Computed values

Task: estimate the r2SCAN result for AgCu3O4 (space group R-3).
Answer: volume 11 Å³ per atom

Task: estimate the r²SCAN+rVV10 result for Be(BF4)F (space group Cc).
Answer: volume 11 Å³ per atom

Task: estimate the r2SCAN result for IO3Tl (space group R3m).
Answer: volume 19 Å³ per atom

Q: What does MACE-MPA-0 (machine-learned potential) give for Th2S3-type O3Ti2?
A: The volume is 9 Å³ per atom.
As measured, O3Ti2 (R-3c) has a volume of 10.53 Å³/atom (diffraction).